Crystal & Symmetry & Case & expt. & Functional & Remark & Result \\
\hline
Sb3AsS6 & P21/m & sheet, 2 layers & - & LDA & - & conduction band minimum below the vacuum level 4.90 eV \\
Rb2Sn2SbAs & P3m1 & - & - & r2SCAN+rVV10 shifted to the HSE06 gap & - & static refractive index n(0) 3.23; electronic dielectric constant 10.4; 589 nm refractive index 3.87; zero-frequency electronic birefringence Δn(0) 0.340; 589 nm birefringence 1.239; direct-transition absorption onset at α = 1 × 10⁴ cm⁻¹ 0.58 eV \\
Sc(NH$_{3}$)(NH$_{2}$)F$_{2}$ & #14 & - & - & r2SCAN+rVV10 & - & principal component of the electric field gradient at the scandium site 1.16 ×10²¹ V/m²; (V$_{xx}$ − V$_{yy}$)/V$_{zz}$ at the Sc site 0.95; abs(C$_{Q}$) for Sc 6.16 MHz; highest pure quadrupole resonance frequency of scandium 1.19 MHz \\
CsGa$_{3}$(SeO$_{3}$)$_{2}$F$_{6}$ & #186 & temp. 300 K & - & r²SCAN & - & frequency at which the normalised accumulated lattice thermal conductivity for 100 nm crystallites reaches 50% 47 cm-1; frequency at which the normalised accumulated lattice thermal conductivity for 100 nm crystallites reaches 90% 275 cm-1 \\
Si$_{0.54}$Ge$_{0.27}$Al$_{0.19}$O$_{1.905}$ glass & - & - & - & r2SCAN+rVV10 & a learned potential made the glass; the cells have voids; this method failed its lab check; its conductivities tend to be low & Allen–Feldman κ at 600 K 0.902 W/mK \\
NbIrCo$_{6}$ & #123 & - & - & PBEsol & - & atomic volume 11.4 A^3/atom \\
BaZn$_{3}$Ge$_{2}$ & #12 & - & - & r²SCAN & - & mean Bader effective charge Q$_{B}$ of Ba 1.23 e; mean Bader effective charge Q$_{B}$ of Zn 0.13 e; mean Bader effective charge Q$_{B}$ of Ge -0.82 e \\
CdSe & P63mc & Li on Cd's site, site 2b at 1/3 2/3 0.25, in the growth that favours it most & - & r2SCAN+rVV10 with HSE06 band edges & further charges may be stable & E$_{f}$(q = +1, E$_{F}$ = E$_{VBM}$) 1.21 eV; E$_{f}$(q = 0, E$_{F}$ = E$_{VBM}$) 1.04 eV; E$_{f}$(q = -1, E$_{F}$ = E$_{VBM}$) 1.17 eV \\
Sr$_{3}$CoN$_{3}$ & #176 & temp. 600 K & - & r²SCAN & - & frequency at which the normalised accumulated lattice thermal conductivity for 100 nm crystallites reaches 50% 63 cm-1; frequency at which the normalised accumulated lattice thermal conductivity for 100 nm crystallites reaches 90% 141 cm-1 \\
Li$_{3}$DySb$_{2}$ & #164 & Sn on the Sb site (SnSb), at the defect's most favorable μ limit & - & r2SCAN with HSE06 band edges & further charges may be stable & E$_{f}$(q = -1, E$_{F}$ = E$_{VBM}$) 0.14 eV \\
Cd5Cu & P-3m1 & - & - & r²SCAN & - & DOS within ~0.2 eV of E$_{F}$ 0.281 states/eV per atom; direction-averaged ω$_{p}$ 8.604 eV; ab-plane unscreened plasma frequency 9.143 eV; c-axis Drude plasma frequency 7.412 eV; bulk resistivity × MFP, directional mean 9.278 10⁻¹⁶ Ω m²; basal-plane resistivity scaling figure of merit (ρ$_{0λ}$) 8.129 10⁻¹⁶ Ω m² \\
Ba$_{2}$LaTaO$_{6}$ & #14 & K on the Ba site (KBa), at the defect's most favorable μ limit & - & r2SCAN with HSE06 band edges & - & E$_{form}$ (E$_{F}$ at midgap) -0.40 eV \\
C$_{20}$H$_{12}$N$_{4}$NiS$_{8}$ & #2 & - & - & rVV10 & - & unit cell dimension a 5.792 Å; lattice parameter b 7.689 Å; lattice parameter c 13.22 Å; crystal density 1.849 g/cm3; mean nearest-neighbor separation 1.310 Å; shortest center-to-vertex distance in the C coordination polyhedron 1.093 Å \\
TiF$_{4}$ & #15 & temp. 300 K & - & r2SCAN+rVV10 & - & median free path of the heat carriers 4.2 nm; median phonon group velocity (heat-carrying modes) 2.0 km/s; κ-weighted median phonon relaxation time 2.2 ps \\
Rh5Ga4Sn & P4/mmm & - & - & r²SCAN & - & 400–700 nm absorption cross section per volume of a sphere in water in the small-particle limit 16 μm²/μm³; 700–1350 nm absorption cross section per volume of a sphere in water in the small-particle limit 6.4 μm²/μm³ \\
ScVAl & #74 & - & - & r²SCAN & - & elastic stiffness C44 77.0 GPa; elastic stiffness C55 70.0 GPa; elastic stiffness C66 51.8 GPa \\
SrCo2(PO4)2 & P-1 & neutral O vacancy, site 2i at 0.07 0.23 0.48, O-rich & - & r2SCAN+U & - & formation energy 4.58 eV \\
CaY2ZrAs4 & P2/m & - & - & r²SCAN & - & bare Drude plasma energy 2.04 eV; minimum unscreened plasma energy over polarizations 1.98 eV; energy of the lowest plasmon mode 16.51 eV; fraction of incident sunlight absorbed by an opaque specimen 60 %; visible light transmittance of a 10 nm film 34 %; width of the energy range where the principal components of Re ε differ in sign 0.00 eV \\
Pm-3m Na3OCl(100) on P42/mnm SnO2(100), fit 3 & - & - & - & r2SCAN+rVV10 & - & W$_{sep}$ 1.49 J/m^2; shortest interfacial contact distance 1.98 Å; interfacial dipole shift -3.05 eV \\
Ba$_{2}$SiTe$_{2}$Se$_{2}$ & #11 & - & - & r2SCAN+rVV10 & - & bulk modulus K 30 GPa \\
KAl2VO6 & C2/c & - & - & r²SCAN & - & closest V–O contact distance 1.70 Å; closest Al–O contact distance 1.79 Å; closest K–O contact distance 2.69 Å \\
Li$_{2}$GeF$_{6}$ & #150 & temp. 300 K & - & r²SCAN & - & lattice component of thermal conductivity (κ$_{l}$) 2.3 W/mK; phonon thermal conductivity of the isotopically pure crystal 2.3 W/mK; lattice thermal conductivity of a polycrystal with 100 nm grains 2.0 W/mK; phonon thermal diffusivity D$_{ph}$ 0.70 mm²/s; constant-volume heat capacity 3.21 MJ/(m³ K); mode-heat-capacity-weighted average anharmonic linewidth as a percentage of frequency 6.0 \\
V$_{2}$C & #164 & - & V2C (Pbcn): volume = 10.99 Å³/atom (diffraction) & PBEsol & - & atomic volume 10.6 A^3/atom \\
Zn2HfO4 & C2/m & at 300 K & - & r²SCAN & - & frequency at which the normalised accumulated lattice thermal conductivity for 100 nm crystallites reaches 50% 77 cm-1; frequency at which the normalised accumulated lattice thermal conductivity for 100 nm crystallites reaches 90% 230 cm-1 \\
CeCr$_{2}$Si$_{2}$C & #123 & - & - & r²SCAN & - & colour parameter L* 73; redness (a*) 2; b* coordinate in CIELAB colour space 1; CIELAB chroma C* 2 \\
Na$_{3}$LiSn$_{2}$O$_{6}$ & #12 & - & - & r²SCAN & - & bulk modulus K 98 GPa \\
PbIBr & #62 & - & - & r2SCAN+rVV10 shifted to the HSE06 gap & - & n (E ∥ a, λ = 589 nm) 2.70; n$_{b}$(589 nm) 2.83; refractive index n$_{c}$ at 589 nm 2.65 \\
Zn$_{2}$Sn$_{2}$AsP$_{3}$ & #5 & - & - & r²SCAN & - & frequency of the most intense IR-active phonon 316 cm-1; I$_{IR}$ of the strongest band 608 km/mol; total infrared absorption intensity 2171 km/mol; highest longitudinal-optic (LO) polar mode frequency 352 cm-1 \\
Sc$_{3}$RhPd$_{2}$Sn$_{3}$ & #189 & - & - & r²SCAN & - & bare Drude plasma energy 2.87 eV; minimum unscreened plasma energy over polarizations 0.85 eV; energy of the lowest plasmon mode 13.80 eV; fraction of incident sunlight absorbed by an opaque specimen 48 %; visible light transmittance of a 10 nm film 19 %; width of the energy range where the principal components of Re ε differ in sign 0.51 eV \\
Ca$_{2}$CdTeO$_{6}$ & #14 & - & - & r²SCAN & - & elastic stiffness C44 72.0 GPa; elastic stiffness C55 56.4 GPa; elastic stiffness C66 50.7 GPa; elastic stiffness C15 -0.1 GPa; elastic stiffness C25 -8.7 GPa; elastic stiffness C35 14.8 GPa \\
Mn3Pd & Pmmn & - & - & r²SCAN & - & bulk modulus K 105 GPa \\
AlTa$_{3}$N$_{4}$ & #194 & - & - & r²SCAN & - & atomic volume 10.1 A^3/atom \\